At the r2SCAN level, the ZnZr2 (116) surface [I4/mmm, no. 139] shows a work function φ of 3.5 eV.
At the r2SCAN+rVV10 level, the (0001) surface of TaS2 [R-3m] (ending in S over Ta, S and S) shows a work function φ of 5.2 eV. In experiments on TaS2 (P63/mmc), the work function is 5.6 eV.
At the r2SCAN level, the inverse perovskite InSc3N (110) surface (terminated by 2 Sc, with ScInN beneath) shows a work function φ of 2.9 eV.
At the r2SCAN level, the AlCo2Y2 (001) surface [Immm, no. 71] shows a work function φ of 2.2 eV.
At the LDA level, the (110) surface of Ca5PdAu4 [P4/mmm] (10.0 Å film) shows a work function φ of 2.4 eV.
According to r2SCAN, the Bi2Ti6As (0001) surface [P-62m, no. 189] (Ti3Bi2-terminated, with Ti3As beneath) has a work function φ of 4.0 eV.
According to PBEsol, Cl-site S in a sheet of TlRuOCl4 (substituted fraction x = 1/16) (remark: doubtful) has a work function φ of 6.4 eV.
According to optPBE-vdW, the MnNb8 (100) surface [I4/mmm, no. 139] (film 19.3 angstroms in thickness) has a work function φ of 4.0 eV.
At the BEEF-vdW level, a 2D sheet of NiFe2Te2 [Ibam, no. 72] (2L) shows a work function φ of 4.4 eV.
At the r2SCAN level, the NbTa2B2 (311) surface [Cmmm, no. 65] shows a work function φ of 4.0 eV.
According to r2SCAN, the (111) surface of MgNi3C [Pm-3m] (ending in half a plane of C over MgNi3) has a work function φ of 4.7 eV.
At the r2SCAN level, the PdBaGe3 (001) surface [I4mm, no. 107] (Ba-terminated, with Ge beneath) shows a work function φ of 2.1 eV.
According to r2SCAN, the (10-10) surface of BaSrPd2P2 [P-3m1] (ending in half a plane of BaSr over PdP) has a work function φ of 2.1 eV.
At the r2SCAN level, the (10-10) surface of C40 TaSi2 [P6222] shows a work function φ of 4.0 eV. When TaSi2 (P6222) is measured, the work function is 4.71 eV (298 K).
According to r2SCAN, the Rh8Ni3 (401) surface [C2/m, no. 12] has a work function φ of 5.0 eV.
At the HSE06 level, a (10-10) thin film of W6Ta (~10 Å thick ({541} of the parent cubic lattice), outermost W replaced by Re) shows a work function φ of 4.7 eV.
According to optPBE-vdW, the (001) surface of TiTa2W4 [C2/m] (14.2 Å film) has a work function φ of 4.3 eV.
According to r2SCAN, a (100) thin film of MoZrHf (thickness ≈ 8 Å, Sc substituted for the outermost Zr) has a work function φ of 3.1 eV.
At the r2SCAN level, the (11-20) surface of Li2Pt [P6/mmm] shows a work function φ of 3.1 eV.
At the vdW-DF2 level, the (001) surface of RhPt2Bi4 [C2/m] (12.1 Å film) shows a work function φ of 4.3 eV.
According to PBEsol, the Hf3C2O (10-2) surface [C2/m, no. 12] has a work function φ of 2.8 eV.
At the r2SCAN level, the Pt2Ti2N (0001) surface [P-3m1, no. 164] shows a work function φ of 4.3 eV.
At the r2SCAN+rVV10 level, the LaCaSb4 (111) surface [Cmmm, no. 65] (Sb-terminated, with Sb and CaLa beneath) shows a work function φ of 4.2 eV.
At the PBEsol level, the Ir2SrGe2 (100) surface [I4/mmm, no. 139] (film 8.4 angstroms in thickness) shows a work function φ of 4.0 eV.